{"formula": "amorphous Si21Al9.9Zr8.7O32N28.3", "xc": "r2SCAN with HSE06's shift", "remark": "a learned potential made the glass", "calculated Tauc gap [eV]": 3.795, "refractive index at 633 nm": 1.971}
{"formula": "C16H6O8Zn2", "sg": "C2/c, no. 15", "xc": "r2SCAN+rVV10", "hole mass (at 7° from c) [m_e]": 9.0, "hole mass (along b) [m_e]": 9.3, "hole mass (at 7° from the normal to the bc plane) [m_e]": 18}
{"formula": "perovskite LaNiO3", "sg": "R-3c, no. 167", "xc": "r2SCAN+U", "calculated band gap [eV]": 0.00, "measured": "band gap 0 eV (a metal, no gap)"}
{"formula": "RbPd2F5", "sg": "Imma, no. 74", "xc": "r2SCAN", "shear modulus [GPa]": 13.6, "Young's modulus [GPa]": 36.5, "Poisson ratio": 0.34, "density [g/cm³]": 5.03, "hydrostatic bulk modulus [GPa]": 37.3, "universal anisotropy index": 2.3}
{"formula": "ordered Hf0.5Zr0.5Si", "sg": "Pmn21, no. 31", "xc": "r2SCAN", "nearest neighbours (Si–Si) [Å]": 2.46, "nearest neighbours (Hf–Si) [Å]": 2.71, "nearest neighbours (Zr–Si) [Å]": 2.73}
{"formula": "Zn7P10", "sg": "Fdd2, no. 43", "case": "free holes", "xc": "HSE06+SOC", "Seebeck coefficient at 900 K (doping 1e+18 per cm³) [μV/K]": 736, "Seebeck coefficient at 900 K (doping 1e+19 per cm³) [μV/K]": 538, "Seebeck coefficient at 900 K (doping 1e+20 per cm³) [μV/K]": 342, "Seebeck coefficient at 900 K (doping 1e+21 per cm³) [μV/K]": 159}
{"formula": "Ba2EuReO6", "sg": "I4/m, no. 87", "case": "151Eu Mössbauer spectrum", "xc": "r2SCAN", "isomer shift against EuF3 (Eu) [mm/s]": -4.4}
{"formula": "Mg2Cd5O7", "sg": "Imm2, no. 44", "xc": "PET-OMat-S (machine-learned potential)", "remark": "without LO-TO splitting", "highest zone-center phonon frequency [cm⁻¹]": 543}
{"formula": "LaNiAgSn2", "sg": "P4/nmm", "xc": "r2SCAN", "states at the Fermi level per eV per atom of its element (La 5d)": 0.52, "states at the Fermi level per eV per atom of its element (La 4f)": 0.088, "states at the Fermi level per eV per atom of its element (Ni 3d)": 0.43, "states at the Fermi level per eV per atom of its element (Ag 4d)": 0.055, "states at the Fermi level per eV per atom of its element (Sn 5s)": 0.037, "states at the Fermi level per eV per atom of its element (Sn 5p)": 0.31}
{"formula": "La3MnAlSe7", "sg": "P63", "xc": "r2SCAN+rVV10", "rms displacement at 298 K (La, c) [Å]": 0.107, "rms displacement at 298 K (La, perpendicular to c) [Å]": 0.094, "rms displacement at 298 K (Mn, c) [Å]": 0.107, "rms displacement at 298 K (Mn, perpendicular to c) [Å]": 0.109, "rms displacement at 298 K (Al, c) [Å]": 0.087, "rms displacement at 298 K (Al, perpendicular to c) [Å]": 0.102}
{"formula": "α-Hf2O(PO4)2", "xc": "DD-r2SCANH with spin-orbit coupling", "excess of the least direct gap over the band gap by DD-r2SCANH [eV]": 0.19}
{"formula": "LiCdPTe4", "sg": "I-4, no. 82", "xc": "optB88-vdW", "elastic constant C13 [GPa]": 17.90, "elastic constant C33 [GPa]": 26.21, "elastic constant C44 [GPa]": 11.88, "Poisson's ratio (Hill average)": 0.319, "longitudinal speed of sound in a polycrystal [km/s]": 2.647, "transverse speed of sound in a polycrystal [km/s]": 1.365}
{"formula": "Cu3GeF8", "sg": "C222", "xc": "r2SCAN+U", "mean Bader basin volume (Cu) [Å³]": 13.0, "mean Bader basin volume (Ge) [Å³]": 5.5, "mean Bader basin volume (F) [Å³]": 14.5}
{"formula": "Ba4AsPO", "sg": "Cmcm, no. 63", "xc": "r2SCAN+SOC", "remark": "The undoped crystal's own electrons and holes change the coefficient by 10 μV/K or more up to 10¹⁸ per cm³ at 900 K, and the second set's often at heavier doping and lower temperature too. Those values hang on the gap, and on giving electrons and holes the same relaxation time. r2SCAN usually makes a gap too narrow. HSE06 gives these bands a gap of 1.19 eV", "undoped Seebeck coefficient (a, 600 K) [μV/K]": -355, "undoped Seebeck coefficient (a, 900 K) [μV/K]": -316, "undoped Seebeck coefficient (b, 600 K) [μV/K]": -370, "undoped Seebeck coefficient (b, 900 K) [μV/K]": -267, "undoped Seebeck coefficient (c, 600 K) [μV/K]": -348, "undoped Seebeck coefficient (c, 900 K) [μV/K]": -305}
{"formula": "α-Si3N4", "xc": "the Bethe-Salpeter equation (on r2SCAN's bands)", "binding energy of the lowest singlet exciton by the Bethe-Salpeter equation [eV]": 0.651, "height of the lowest singlet exciton above the lowest triplet [meV]": 133.0, "total oscillator strength of the first bright exciton [per nm³]": 0.14, "separation of the lowest singlet from the first that isn't dark [meV]": 383, "height of the first bright exciton above the lowest singlet [meV]": 451, "measured": "Si3N4 (γ (spinel type), Fd-3m): exciton binding energy 0.6 eV"}
{"formula": "MgTa2O6", "sg": "P42/mnm, no. 136", "xc": "r2SCAN", "volume [Å³ per atom]": 11.4, "measured": "volume 11.38 Å³/atom (diffraction)"}
{"formula": "IrSF", "sg": "P3m1, no. 156", "xc": "r2SCAN+SOC", "remark": "The undoped crystal's own electrons and holes change the coefficient by 10 μV/K or more up to 10¹⁸ per cm³ at 900 K, and the second set's often at heavier doping and lower temperature too. Those values hang on the gap, and on giving electrons and holes the same relaxation time. r2SCAN usually makes a gap too narrow. HSE06 gives these bands a gap of 1.90 eV", "undoped Seebeck coefficient with scattering by density of states (600 K) [μV/K]": 807, "undoped Seebeck coefficient with scattering by density of states (900 K) [μV/K]": 503}
{"formula": "Fe6AlSn", "sg": "P4/mmm, no. 123", "xc": "r2SCAN", "sizes of spin moments (with spin-orbit coupling, Fe) [μB]": 2.71, "net spin moment (with spin-orbit coupling) [μB per formula unit]": 15.37}
{"formula": "Sc2SeSBr2", "sg": "Pmm2, no. 25", "xc": "r2SCAN+rVV10", "formation energy [eV per atom]": -2.03}
{"formula": "MgRhF6", "sg": "C2/m, no. 12", "xc": "HSE06", "calculated least direct gap [eV]": 2.19}
{"formula": "ZnTe", "sg": "Pmmn, no. 59", "xc": "r2SCAN+rVV10", "hole mass (along a) [m_e]": 0.17, "hole mass (along c) [m_e]": 0.82, "hole mass (along b) [m_e]": 2.2, "measured": "ZnTe (F-43m): hole mass 0.68 m_e; ZnTe (zincblende, F-43m): hole mass 0.65 m_e"}
{"formula": "Sr4SbPO", "sg": "I4mm, no. 107", "xc": "HSE06", "calculated least direct gap [eV]": 1.81, "calculated band gap with spin-orbit coupling [eV]": 1.64, "calculated least direct gap with spin-orbit coupling [eV]": 1.67}
{"formula": "KHBr2", "sg": "I4/mcm", "case": "+4.5% shear strain between [001] and [100]", "xc": "PBEsol", "remark": "doubtful", "hole mass (harmonic mean over directions) [m_e]": 0.976}
{"formula": "MgTiCoRh", "sg": "F-43m, no. 216", "xc": "r2SCAN", "log moment slope with log volume": 4.97, "hydrostatic bulk modulus [GPa]": 138}